{"formula": "disodium hydrogen phosphate", "sg": "P2_1/c, monoclinic", "case": "at T = 300 K", "xc": "DFT (r2SCAN)", "median phonon MFP for thermal transport [nm]": 3.6, "median group velocity vg of the heat carriers [km/s]": 2.4, "median heat-carrier lifetime [ps]": 1.6}
{"formula": "monoclinic zirconia", "sg": "P2_1/c, monoclinic", "case": "defect pair of the fluorine interstitial and the fluorine interstitial (F_{i}–F_{i})", "xc": "hybrid DFT (HSE06)", "remark": "the host may rearrange around F_i–F_i(0)", "total magnetisation (charge state 0) [Bohr magnetons]": 0}
{"formula": "Hf6PtIn2", "sg": "P-62m", "xc": "DFT (r2SCAN)", "remark": "metallic, and in good metals electrons carry most of the heat", "K/G": 1.97, "speed of longitudinal sound waves [km/s]": 4.04, "vt [km/s]": 2.22, "Debye-averaged speed of sound [km/s]": 2.48, "θ_Debye [K]": 265, "minimum phonon thermal conductivity [W/m-K]": 0.61}
{"formula": "FeB2O4", "sg": "C2/c", "case": "Al substituting for Fe, 1 in 4", "xc": "r2SCAN+rVV10", "remark": "not the ground state", "calculated widest band gap in the vicinity of the Fermi level [eV]": 0.826, "calculated E_LUMO − E_HOMO [eV]": 0.826}
{"formula": "Ra2MgNpO6", "sg": "Fm-3m", "xc": "r2SCAN+U", "hull distance [meV per atom]": 0.0, "crystal density [g/cm³]": 8.84}
{"formula": "Mn-Mo-Ir compound MnMoIr6", "sg": "P-6m2, hexagonal", "case": "m/n superlattice, m = 1, n = 1", "xc": "DFT (LDA)", "remark": "doubtful: it includes the strain energy of another functional's geometry", "E_form [eV/atom]": -0.20}
{"formula": "silicon diselenide", "sg": "P6_322, hexagonal", "experiment": "SiSe2 (phase not stated): density 3.665 g/cm³", "xc": "DFT (r2SCAN)", "crystal density [g/cm³]": 3.030, "⟨dNN⟩ [Å]": 2.274, "unit-cell parameter a [Å]": 6.306, "unit-cell edge length c [Å]": 11.84, "Se-site bond length averaged over the 2 nearest neighbours [Å]": 2.283}
{"formula": "titanium manganese gallium carbide (Ti2Mn4Ga3C3)", "sg": "C2/c, monoclinic", "xc": "DFT (r2SCAN)", "nearest-neighbour Mn–C distance [Å]": 2.00, "nearest-neighbour Ti–C distance [Å]": 2.10, "nearest-neighbour Mn–Ga distance [Å]": 2.64}
{"formula": "ilmenite-type CuVO3", "sg": "R-3, rhombohedral", "case": "chlorine at the oxygen position (Cl_{O})", "xc": "r2SCAN with HSE06 band edges", "remark": "further charges may be stable", "number of unpaired electrons (q = +1)": 0.00, "number of unpaired electrons (q = 0)": 1}
{"formula": "Sr-Pt-Ga compound SrPt5Ga3", "sg": "Cmcm, orthorhombic", "xc": "DFT (r2SCAN)", "intraband plasma frequency [eV]": 3.47, "root mean square (RMS) electron velocity on the Fermi surface [×10⁵ m/s]": 4.86, "bulk resistivity × electron mean free path [×10⁻¹⁶ Ω m²]": 21.2, "smallest principal plasma frequency [eV]": 2.94, "maximum plasma energy ħω_p [eV]": 3.78, "ρ0λ along the best axis [×10⁻¹⁶ Ω m²]": 17.7}
{"formula": "Ce-Au-Al compound CeAuAl", "sg": "Pnma, orthorhombic", "xc": "DFT (r2SCAN)", "E_form [eV/atom]": -0.76}
{"formula": "Ca-Zn-Al compound Ca3Zn2Al9", "sg": "Immm, orthorhombic", "xc": "DFT (r2SCAN)", "Ca-3d N(EF) per eV per Ca atom": 0.36, "Zn-3d N(EF) per eV per Zn atom": 0.012, "Al-3p N(EF) per eV per Al atom": 0.24}
{"formula": "magnetite (Fe3O4)", "sg": "Fd-3m", "experiment": "shear modulus 60.3 GPa (magnetite, inverse spinel, single crystal, Voigt-Reuss-Hill average from single-crystal constants, GHz ultrasonic interferometry), Young's modulus 219 GPa (magnetite), Poisson's ratio 0.26 (magnetite), C11 275 GPa (magnetite, spinel, single crystal, 298 K), C12 108 GPa (magnetite, spinel, single crystal, 298 K)", "xc": "revPBE", "shear modulus (isotropic average) [GPa]": 51.7, "isotropic Young's modulus [GPa]": 140, "isotropic transverse contraction ratio": 0.354, "elastic modulus C11 [GPa]": 218, "elastic modulus C12 [GPa]": 130, "elastic modulus C13 [GPa]": 130}
{"formula": "strontium platinum indium germanide (Sr2Pt3InGe4)", "sg": "P-4m2, tetragonal", "xc": "DFT (r2SCAN)", "unscreened Drude plasma frequency ħω_p [eV]": 4.82, "smallest principal Drude plasma energy ħω_p [eV]": 3.79, "lowest bulk plasmon energy [eV]": 13.49, "plasmonic quality factor −ε1/ε2 at 633 nm": 0.17, "solar absorptance αs (opaque) [%]": 42, "visible light transmission (VLT) through a 10 nm film [%]": 32}
{"formula": "Pt2Sn3–SiGe(110) interface", "xc": "DFT (r2SCAN)", "interface energy [J/m²]": 0.60}
{"formula": "Ti2WAl2", "sg": "C2/m", "xc": "optB88-vdW", "calculated VBM–CBM gap [eV]": 0.00}
{"formula": "yttrium magnesium copper phosphide (YMgCuP2)", "sg": "P3m1, trigonal", "xc": "DFT (r2SCAN)", "remark": "signs depend on the cell's orientation", "electrooptic constant r13 [pm/V]": -2.78, "electrooptic constant r51 [pm/V]": -0.88, "electrooptic constant r33 [pm/V]": -0.37, "electrooptic constant r22 [pm/V]": -0.36}
{"formula": "thallium manganese chromium fluoride (Tl2MnCrF6)", "sg": "I4/mmm, tetragonal", "xc": "r2SCAN+U", "number of 6s electrons per thallium atom in filled states": 1.9, "band center ε_6s − E_VBM of occupied Tl states [eV]": -4.84, "number of 6p electrons per thallium atom in filled states": 0.5, "band center ε_6p − E_VBM of occupied Tl states [eV]": -5.93, "number of 3d electrons per manganese atom in filled states": 5.1, "band center ε_3d − E_VBM of occupied Mn states [eV]": -3.36}
{"formula": "wurtzite CdS", "sg": "P63mc", "experiment": "volume 25.12 Å³/atom (diffraction)", "xc": "DFT (r2SCAN)", "volume [A^3/atom]": 25.5}
{"formula": "lonsdaleite-type tin", "xc": "DFT (r2SCAN)", "D(EF) [per eV per atom]": 0.020}
{"formula": "bixbyite yttrium oxide", "case": "defect pair of an oxygen-site vacancy and fluorine at the oxygen position (V_{O}–F_{O})", "xc": "hybrid DFT (HSE06)", "pair binding energy for Fermi level at the host's own trapped hole's level (positive = bound) [eV]": -0.51, "pair binding energy for EF at midgap (positive = bound) [eV]": -0.48, "pair binding energy for EF at the CBM (positive = bound) [eV]": -0.04, "pair binding energy for neutral defects (positive = bound) [eV]": 0.13}
{"formula": "ZnNiSi2O6", "sg": "C2/c, monoclinic", "case": "(010) surface plane", "xc": "DFT (r2SCAN)", "surface ionisation energy [eV]": 6.46}
{"formula": "InAsS3", "sg": "Pnma, orthorhombic", "case": "selenium at the arsenic position (Se_{As})", "xc": "hybrid DFT (HSE06)", "(+/0) level relative to the valence band maximum [eV]": 0.80, "(+/0) level's depth below the conduction band minimum [eV]": 0.86, "(0/-) level relative to the valence band maximum [eV]": 0.92, "(0/-) level's depth below the conduction band minimum [eV]": 0.74}
{"formula": "Rh2S2IBr", "sg": "Cm", "xc": "r2SCAN+rVV10", "hole density-of-states effective mass [m0]": 4.5, "effective density of states at the valence band edge at room temperature [per cm³]": 2.4e+20, "energy offset between the first and second valence bands [eV]": 0.15}
{"formula": "Ho-Co-Cd compound Ho4CoCd", "sg": "F-43m, cubic", "xc": "DFT (r2SCAN)", "Ho-5d N(EF) per eV per Ho atom": 0.86, "Co-3d N(EF) per eV per Co atom": 0.36, "Cd-4d N(EF) per eV per Cd atom": 0.015}
{"formula": "copper mercury tin sulfide (Cu2HgSnS4)", "sg": "I-42m, tetragonal", "case": "sulfur-site vacancy (V_{S}), at the chemical potential limit most favorable to the defect", "xc": "r2SCAN with HSE06 band edges", "defect formation energy at the valence band maximum (q = 0) [eV]": 0.83, "defect formation energy at the valence band maximum (q = -1) [eV]": 1.86, "defect formation energy at the valence band maximum (q = -2) [eV]": 2.82}
{"formula": "barium thallium antimonide (BaTlSb)", "sg": "P6_3mc, hexagonal", "case": "(10-10) surface plane, 12.6 Å thick layer", "xc": "HISS+SOC", "surface ionisation energy [eV]": 3.33}
{"formula": "strontium gallium aluminum selenide (SrGaAlSe4)", "sg": "P4/nbm, tetragonal", "case": "neutral selenium-site vacancy (V_{Se}), under selenium-rich conditions", "xc": "r2SCAN+rVV10", "defect formation energy without geometry optimisation [eV]": 3.77, "net magnetic moment change Δμ [Bohr magnetons]": 0.0}
{"formula": "Ba2Rh4SnSb3", "sg": "P-4m2", "xc": "DFT (r2SCAN)", "intraband plasma frequency [eV]": 3.64, "root mean square (RMS) electron velocity on the Fermi surface [×10⁵ m/s]": 4.53, "bulk resistivity × electron mean free path [×10⁻¹⁶ Ω m²]": 17.7, "smallest principal plasma frequency [eV]": 2.50, "maximum plasma energy ħω_p [eV]": 4.10, "ρ0λ along the best axis [×10⁻¹⁶ Ω m²]": 13.9}
{"formula": "C12H28B10Si2", "sg": "C2/m, monoclinic", "xc": "r2SCAN+rVV10 shifted to the HSE06 gap", "direct absorption onset at α = 1 μm⁻¹ [eV]": 5.44, "calculated absorption onset energy minus bandgap [eV]": 0.02, "direct absorption onset at α = 10 μm⁻¹ [eV]": 5.47, "α at 589 nm (direct transitions only) [per μm]": 0.00, "photovoltaic efficiency limit of a 0.5 μm film from direct optical transitions [%]": 0.0}
{"formula": "Ba-Cu-Au compound Ba2CuAu", "sg": "P6_3/mmc, hexagonal", "xc": "optB88-vdW", "E_form [eV/atom]": -0.40}
{"formula": "Zr4O", "sg": "Cmce", "case": "(131) surface", "xc": "DFT (r2SCAN)", "specific surface energy [J/m²]": 1.94}